Calculated properties

Formula & Symmetry & Case & Functional & Remark & Result & measured \\
\hline
WMoTe$_2$Se$_2$ & P3m1, No. 156 & - & DFT-HSE06 & - & computed smallest direct gap 1.50 eV; computed electronic band gap E$_g$ with SOC included 0.93 eV; computed minimum vertical band gap in the presence of SOC 1.19 eV & - \\
Cs8HBr4Cl3 & R-3m & - & r2SCAN+rVV10 & - & effective mass of conduction electrons within the a–b plane 0.58 m₀; electron m* (∥ c) 0.57 m₀ & - \\
CrMo$_2$Te$_4$Se$_2$ & R3m, No. 160 & - & r2SCAN+rVV10 & - & computed electronic band gap E$_g$ with SOC included 0.00 eV & - \\
boron monophosphide (BP) & P4$_2$/mnm, No. 136 & - & DFT-HSE06 & - & computed smallest valence-to-conduction band gap at the same k-point 2.076 eV; m$_h$* (harmonic average over directions) 0.356 m₀ & BP (F-43m): smallest direct gap = 4.25 eV (film, photo- and electroreflectance) \\
V$_6$MoRh & Cmmm, No. 65 & - & DFT-r2SCAN & - & interband ε$_2$ at 3 eV 26; interband ε$_2$ at 5 eV 11 & - \\
CaNi4O8 & R-3m & - & DFT-r2SCAN & - & site magnetic moment (max.) 1.66 μ_B; saturation magnetic polarisation J$_s$ 0.00 T; ferromagnetic stabilization energy relative to the lowest competing magnetic order -5 meV per magnetic atom & - \\
P2$_1$/c Bi$_2$O$_3$(010) covered by R-3m PdCoO$_2$(01-12) & - & - & r2SCAN+rVV10 & this method failed a lab check: work of separation & separation work 0.630 J m⁻² & - \\
Bi3TiTaO9 & P21 & - & r2SCAN shifted to the HSE06 gap & - & principal refractive index at 589 nm (axis nearly normal to the ab plane) 2.38; n$_b$(589 nm) 2.39; refractive index at 589 nm for light polarized at 9° to a 2.43 & - \\
CsAgS$_4$ & P2$_1$2$_1$2$_1$, No. 19 & - & r2SCAN+rVV10 & - & formation energy from the elements -0.49 eV/atom & - \\
Lu$_2$Sc$_6$SbAs$_7$ & Imm2, No. 44 & +2% uniaxial strain parallel to [010] & SG4 & - & energy relative to the unstrained structure 4.302 meV per atom; uniaxial normal stress (compression negative) 3.430 GPa & - \\
Ba$_2$MoN$_2$ & P6$_3$/m, No. 176 & - & r2SCAN+rVV10 & - & density ρ 5.86 g/cc; E$_{compound}$ − E$_{competing}$ phases 124 meV per atom; atomisation energy per atom 4.79 eV/atom; D(E$_F$) 0.39 per eV per atom & - \\
In$_3$BN$_3$P & P3m1, No. 156 & under biaxial strain of -1% in the (11-20) plane & AM05 & - & V/N 14.5 Å³ per atom & - \\
RhSF & P3m1, No. 156 & N$_{\mathrm{S}}$ center & DFT-HSE06 & - & donor level (+/0) above E$_v$ 0.25 eV; donor level (+/0) below E$_c$ 1.80 eV; acceptor level (0/-) above E$_v$ 1.73 eV; acceptor level (0/-) below E$_c$ 0.32 eV & - \\
Ba$_{12}$Sr$_4$Ti$_{15}$SnO$_{48}$ & R3m, No. 160 & - & r2SCANh & - & net magnetization 0.00 μB/atom & - \\
CuGeSe$_3$ & C2/m, No. 12 & - & r2SCAN+rVV10 & - & V/N 22.9 Å³ per atom & - \\
CuGa2AsS2 & I-4m2 & C on As's site, in the growth that favours it most & r2SCAN with HSE06 band edges & - & defect formation energy E^f for a mid-gap Fermi level 1.15 eV & - \\